DFT results

LuYHg2 (space group Fm-3m) by anisotropic Eliashberg theory in r2SCAN => r2SCAN superconducting critical temperature from the anisotropic Eliashberg equations 0.5 K
MoW2RuC4 (space group Pmm2, no. 25) by SevenNet-0 (machine-learned potential) => formation energy per atom 0.1 eV per atom
NbHg2Cl7 (space group Cc, no. 9) by an optimally tuned hybrid (PBE-based) => tuned short-range Hartree–Fock exchange fraction 35.9 %, quadratic spread of the Wannier function used to tune the functional 1.34 Å²
SrCu3O4 (space group Pm-3n) by r²SCAN => volume per atom 11 Å^3/atom
ordered Cd0.5Mg0.5S0.5Se0.5 (space group P3m1, no. 156) by PET-OMat-S (machine-learned potential) => direction-averaged lattice contribution to the thermal conductivity at room temperature 9.635 W/(m·K), 300 K lattice thermal conductivity (LTC) transverse to the c axis 10.00 W/(m·K), phonon thermal conductivity along the c-axis at room temperature 8.903 W/(m·K), isotopically pure lattice thermal conductivity κ_pure at room temperature, averaged over x, y and z 9.943 W/(m·K)
LiPt2Cu (space group P63/mmc) by r²SCAN => magnetization M 0.0 μ_B/atom
Zr2MgCaN4 (space group R3m, no. 160) by r²SCAN => magnetization M 0.0 μ_B/atom
Fe2Mn5S8 (space group Pm, no. 6) by r²SCAN => calculated band-gap energy 0.8 eV
TiTaC2 (space group R-3m, no. 166) by LAK (remark: doubtful: it includes the strain energy of another functional's geometry) => formation energy per atom -0.9 eV per atom
rock salt DyAs by GGA-PBE => volume per atom 25 Å^3/atom; vs measured: volume = 24.14 Å³/atom (diffraction)
SrPt2Ge2 (space group I4/mmm) by r²SCAN => volume per atom 20 Å^3/atom
ThCBr (space group C2/m, no. 12) by r2SCAN+rVV10 => average basal-plane plasma frequency ωpl 3.63 eV